DFT results

1. LiVMoO<sub>6</sub> (R3): DFT (r2SCAN) volume per atom 11.0 A^3/atom
2. ordered Ga<sub>0.5</sub>Al<sub>0.5</sub>As (P3m1), uniaxially strained by +2.4% along [0001]: GFN1-xTB (tight binding) volume per atom 23.1 A^3/atom
3. In<sub>2</sub>Sn<sub>2</sub>Te<sub>3</sub> (R-3m): r²SCAN+rVV10 volume per atom 31.3 A^3/atom
4. Mn<sub>6</sub>FeGaSi<sub>2</sub> (I4/m): DFT (r2SCAN) volume per atom 12.2 A^3/atom
5. Ag6 As1 Nd1 (Cmcm), spin polarization neglected: DFT (r2SCAN) volume per atom 19.5 A^3/atom
6. Ni<sub>4</sub>Be<sub>3</sub>Si<sub>3</sub> (P3m1): DFT (r2SCAN) volume per atom 10.9 A^3/atom
7. AlBP<sub>2</sub> (P3m1), (11-20) in-plane biaxial strain of -1%: PET-OMat-S (machine-learned potential) volume per atom 15.9 A^3/atom
8. niggliite (PtSn), (0001) in-plane biaxial strain of -3.6%: CHGNet 0.3.0 (machine-learned potential) (remark: doubtful: it relaxed to a cell whose proportions differ from the given one's by over 8%) volume per atom 20.4 A^3/atom; vs lab value: unstrained PtSn (P63/mmc): volume 19.91 Å³/atom (diffraction)
9. Fe<sub>5</sub>Br<sub>2</sub>Cl<sub>10</sub> (P2/m): r²SCAN+U+rVV10 volume per atom 23.3 A^3/atom
10. YbAg (Pm-3m): DFT (r2SCAN) volume per atom 23.7 A^3/atom; vs lab value: volume 24.89 Å³/atom (diffraction)
11. orthorhombic Cd<sub>2</sub>SnO<sub>4</sub>: PET-MAD-S 1.6 (machine-learned potential) volume per atom 12.7 A^3/atom; vs lab value: volume 12.51 Å³/atom (diffraction)
12. Hf7Ge2O18 (P321): hybrid DFT (HSE06) volume per atom 11.6 A^3/atom